Q: What does r2SCAN meta-GGA give for Ni3Sn-type La3Al?
A: The volume per atom is 30.9 Å3/atom.

Q: What does r2SCAN meta-GGA give for Pt2CdZn (P4/mmm)?
A: The volume per atom is 15.7 Å3/atom.
When it is measured, the volume is 15.22 Å³/atom (diffraction).

Task: estimate the GFN1-xTB (tight binding) result for rock-salt TiN (+0.8% uniaxial deformation along [111]).
Answer: volume per atom 9.2 Å3/atom
Experimentally, unstrained TiN (Fm-3m) has a volume of 9.49 Å³/atom (diffraction).

Q: What does HSEsol give for Li2InAlTe4 (I-4)?
A: The volume per atom is 30.6 Å3/atom.

Q: What does r²SCAN+U give for Li6CuFe2O10 (C2/m)?
A: The volume per atom is 8.7 Å3/atom.

Q: What does DFT-LDA give for MgZnO2 (P4/mmm)?
A: The volume per atom is 9.4 Å3/atom.

Task: estimate the PET-OMat-S (machine-learned potential) result for B6P (R-3m).
Answer: volume per atom 8.8 Å3/atom

Q: What does r2SCAN meta-GGA give for NbIn8S (P-3m1)?
A: The volume per atom is 24.8 Å3/atom.

Q: What does r2SCAN meta-GGA give for MnSbO4 (I4_1md)?
A: The volume per atom is 11.0 Å3/atom.

Task: estimate the r2SCAN meta-GGA result for åkermanite-type Ba2CoGe2O7.
Answer: volume per atom 16.3 Å3/atom
In the lab, it shows a volume of 16.32 Å³/atom (300 K, diffraction).

Task: estimate the r2SCAN meta-GGA result for ZrIrPtH7 (C2/m).
Answer: volume per atom 10.0 Å3/atom

Q: What does DFT (PBE) give for NaCl-type ScAs?
A: The volume per atom is 20.7 Å3/atom.
Measurements on it find a volume of 20.39 Å³/atom (diffraction).